DFT (r2SCAN) run on SrAcVTcO₆ (P1̄, triclinic) finished: magnetic moment = 0.10 μB/atom
r²SCAN with independent particles and HSE06's gap, at long wavelengths run on K₂CdO₂ (Pbcn, orthorhombic) finished: long-wave birefringence by independent particles = 0.121, long-wave refractive index by independent particles = 1.81
PET-OMAD-S (machine-learned potential) run on RbAg₃Cl₄ (Pm3̄m, cubic) finished: formation energy = -0.67 eV/atom
r²SCAN+rVV10 run on CrNiAs (P6̄2m, hexagonal) finished: magnetic moment = 1.05 μB/atom [experiment: net moment = 0.37 μB/atom (at 4.2 K, from magnetisation, by an Arrott plot, on a polycrystal)]
r²SCAN+rVV10 run on TeSe (P1, triclinic) finished: magnetic moment = 0.00 μB/atom
WC run on CdZn₅S₅Se (P3m1, trigonal), +1.6% biaxial strain in the (10-10) plane finished: computed smallest direct gap = 0.874 eV
hybrid DFT (HSE06) run on AcGaAlH (P3m1, trigonal) finished: computed band gap = 0.27 eV
DFT (r2SCAN) run on Sn(TeO₃)₂ (Pc, monoclinic) finished: volume = 16.0 Å³/atom